Simulation summary

[hybrid DFT (HSE06)] LiAgB2O4 (I-4): lowest ω_opt(Γ) (< 0 if imaginary) = 127.6 1/cm
[SG4] Hf2AlSi2 (Immm): lowest ω_opt(Γ) (< 0 if imaginary) = 93.33 1/cm
[DFT (PBEsol)] Al2BPAs2 (P3m1): lowest ω_opt(Γ) (< 0 if imaginary) = 60.68 1/cm, average κ_L at 300 K = 12.51 W/(m K), basal-plane (⊥ c) lattice thermal conductivity at T = 300 K = 12.03 W/(m K), lattice contribution to the c-axis thermal conductivity at 300 K = 13.45 W/(m K), isotopically pure lattice thermal conductivity κ_pure at 300 K, averaged over x, y and z = 12.52 W/(m K)
[r2SCAN+D3(BJ)] ordered InSe0.75S0.25 (R3m, no. 160), at 0.5 GPa: lowest ω_opt(Γ) (< 0 if imaginary) = 20.78 1/cm
[DFT (PBEsol)] TaWCN (Pmm2, no. 25): lowest ω_opt(Γ) (< 0 if imaginary) = 172.7 1/cm
[DFT (PBEsol)] CuAlTe2 (I-42d, no. 122), at 1.5 GPa: lowest ω_opt(Γ) (< 0 if imaginary) = 54.13 1/cm, average κ_L at 300 K = 13.12 W/(m K), basal-plane (⊥ c) lattice thermal conductivity at T = 300 K = 13.27 W/(m K), lattice contribution to the c-axis thermal conductivity at 300 K = 12.84 W/(m K), isotopically pure lattice thermal conductivity κ_pure at 300 K, averaged over x, y and z = 13.46 W/(m K) [lab value: CuAlTe2 (I-42d) at ambient pressure: thermal conductivity 5.6 W/(m K) (300 K, less the electrons' part); CuAlTe2 (chalcopyrite, I-42d) at ambient pressure: thermal conductivity 0.032 W/(cm K), thermal conductivity 0.0325 W/(cm K)]
[PET-OMat-S (machine-learned potential)] WMoTaC3 (P-6, no. 174), on the lattice of WMoCrC3: lowest ω_opt(Γ) (< 0 if imaginary) = 187.2 1/cm
[DFT (PBEsol)] Rh2CoCuAl4 (R-3m, no. 166): lowest ω_opt(Γ) (< 0 if imaginary) = 105.1 1/cm
[r2SCAN+D3(BJ)] SiN2 (Pa-3, no. 205), -1% uniaxial strain along [111]: lowest ω_opt(Γ) (< 0 if imaginary) = 423.4 1/cm, orientationally averaged electronic relative permittivity ε_r,∞ = 5.158, long-wavelength refractive index n_∞ averaged over polarisation directions = 2.271, birefringence (n_e − n_o) = -0.013
[DFT (r2SCAN)] Cs2TiSe3 (Cmcm, no. 63): lowest ω_opt(Γ) (< 0 if imaginary) = 30.91 1/cm
[HISS] Pd4SnBi (F-43m, no. 216), on the lattice of Ag4SnBi: lowest ω_opt(Γ) (< 0 if imaginary) = -80.43 1/cm
[PET-MAD-S 1.6+D3(BJ) (machine-learned potential)] BeZn2Te3 (P3m1, no. 156), at 1.5 GPa: lowest ω_opt(Γ) (< 0 if imaginary) = 42.67 1/cm
[rVV10] HfTi2Te6 (P-31m, no. 162): lowest ω_opt(Γ) (< 0 if imaginary) = 64.70 1/cm
[DFT (r2SCAN)] V2TiSiC4 (P3m1, no. 156), +2.25% uniaxial strain along [0001], other dimensions held: lowest ω_opt(Γ) (< 0 if imaginary) = 101.5 1/cm
[DFT (PBEsol)] V6Ga2C (P4/mmm, no. 123): lowest ω_opt(Γ) (< 0 if imaginary) = 173.9 1/cm
[hybrid DFT (HSE06)] Nb2V3Al (R-3m, no. 166), +1.2% biaxial strain in the (11-20) plane: lowest ω_opt(Γ) (< 0 if imaginary) = 140.6 1/cm
[hybrid DFT (HSE06)] L10 NiFe, -1.5% uniaxial strain along [100]: lowest ω_opt(Γ) (< 0 if imaginary) = 218.2 1/cm
[DFT (PBEsol)] L12 TiIr3 (Pm-3m, no. 221): lowest ω_opt(Γ) (< 0 if imaginary) = 133.6 1/cm
[DFT (PBEsol)] Mg4Au3Ga (P4/mmm, no. 123): lowest ω_opt(Γ) (< 0 if imaginary) = 47.18 1/cm
[DFT (PBEsol)] Ga2BP3 (Cmc2_1, no. 36), +0.75% uniaxial strain along [010]: lowest ω_opt(Γ) (< 0 if imaginary) = 94.22 1/cm, orientationally averaged electronic relative permittivity ε_r,∞ = 10.99, long-wavelength refractive index n_∞ averaged over polarisation directions = 3.316
[r2SCAN+D3(BJ)] Cu2TeBr6 (R-3, no. 148), +1.2% uniaxial strain along [1-100]: lowest ω_opt(Γ) (< 0 if imaginary) = 44.77 1/cm
[DFT (r2SCAN)] K2YO6I (Fm-3m, no. 225), +3% biaxial strain in the (001) plane: lowest ω_opt(Γ) (< 0 if imaginary) = 104.0 1/cm
[PET-OMat-S (machine-learned potential)] Ti3GaC (Pm-3m, no. 221): lowest ω_opt(Γ) (< 0 if imaginary) = 167.5 1/cm
[hybrid DFT (HSE06)] YPt2NiB (P4/mmm): lowest ω_opt(Γ) (< 0 if imaginary) = -71.45 1/cm
[DFT (PBEsol)] Li2LaBiTe4 (P2/m, no. 10): lowest ω_opt(Γ) (< 0 if imaginary) = 30.99 1/cm, orientationally averaged electronic relative permittivity ε_r,∞ = 12.42, long-wavelength refractive index n_∞ averaged over polarisation directions = 3.524
[MACE-MPA-0 (machine-learned potential)] ZrNi6Al (P4/mmm, no. 123), at 8 GPa: lowest ω_opt(Γ) (< 0 if imaginary) = 133.1 1/cm
[DFT (r2SCAN)] CdZn6S7 (R3m): lowest ω_opt(Γ) (< 0 if imaginary) = 31.74 1/cm
[DFT (r2SCAN)] chalcopyrite CuInSe2 (I-42d): lowest ω_opt(Γ) (< 0 if imaginary) = 57.93 1/cm, average κ_L at 300 K = 7.406 W/(m K), basal-plane (⊥ c) lattice thermal conductivity at T = 300 K = 7.449 W/(m K), isotopically pure lattice thermal conductivity κ_pure at 300 K, averaged over x, y and z = 7.446 W/(m K) [lab value: thermal conductivity 0.086 W/(cm K), or 8.6 W/(m K) (273 K), thermal conductivity 0.09 W/(cm K) (chalcopyrite)]
[Tersoff (force field)] Ge3Si7 (Imm2), +1% uniaxial strain along [010], other dimensions held: lowest ω_opt(Γ) (< 0 if imaginary) = 103.8 1/cm
[DFT (PBEsol)] ordered AgAlS0.5Se1.5 (C2, no. 5), +3.6% uniaxial strain along [100]: lowest ω_opt(Γ) (< 0 if imaginary) = 27.63 1/cm
[SevenNet-0+D3(BJ) (machine-learned potential)] ordered ZnS0.8Te0.2 (R3m, no. 160), at 3 GPa: lowest ω_opt(Γ) (< 0 if imaginary) = 22.19 1/cm
[DFT (PBEsol)] Ta2O5 (Cmmm), +3.6% biaxial strain in the (100) plane: lowest ω_opt(Γ) (< 0 if imaginary) = -281.8 1/cm